Computed values

Crystal  Symmetry  Functional  Remark  Result  experimental value
triclinic CuC$_{2}$NH$_{2}$Br  P-1  r2SCAN+rVV10  -  mean atomic volume 13.2 Å3/atom  volume 13.89 Å³/atom (120 K, diffraction)
orthorhombic Pr$_{2}$Cu$_{2}$O$_{5}$  Pbam  r2SCAN  without LO-TO splitting  highest-frequency Γ mode without LO–TO splitting 652 cm^-1  -